[r2SCAN] ThSi in Pnma: volume = 24.4 Å³ per atom [experiment: volume = 24.08 Å³/atom (diffraction)]
[PET-OMat-S (machine-learned potential)] rock salt tantalum monocarbide, (111) in-plane biaxial strain of -2.4%: volume = 10.9 Å³ per atom [experiment: unstrained TaC (Fm-3m): volume = 11.04 Å³/atom (diffraction)]